Simulation summary

When BaAg2CrS4 in I222 is calculated with r2SCAN, the mean Bader charge on silver atoms is 0.39 e, the mean Bader charge on barium atoms is 1.53 e, the mean Bader charge on chromium atoms is 1.39 e and the mean Bader charge on sulfur atoms is -0.93 e.

When fluorite-type PtSn2 in Fm-3m is calculated with r2SCAN+SOC, the volume per atom is 23 Å^3/atom. As measured, it has a volume of 22.25 Å³/atom (diffraction).

We ran r2SCAN+rVV10 on amorphous Al59La41 oxide (remark: a learned potential made the glass; this method failed its lab check; its conductivities tend to be low) and found that its κAF at 100 K is 0.393 W/m·K, its κAF at 150 K is 0.557 W/m·K, its κAF at 200 K is 0.676 W/m·K, its κAF at 250 K is 0.761 W/m·K, its κAF at 400 K is 0.898 W/m·K and its κAF at 500 K is 0.941 W/m·K.

We ran HSE06 with spin–orbit coupling on hole carriers in Ag2GeSeS2 in #36 and found that its thermopower at 300 K for a doping level of 1e+18 cm⁻³ is 551 μV K⁻¹, its thermopower at 300 K for a doping level of 1e+19 cm⁻³ is 355 μV K⁻¹, its thermopower at 300 K for a doping level of 1e+20 cm⁻³ is 180 μV K⁻¹ and its thermopower at 300 K for a doping level of 1e+21 cm⁻³ is 69 μV K⁻¹.